The measured ionization energy of radon is 10.75 eV. The ionization energy of bromine is 11.81 eV.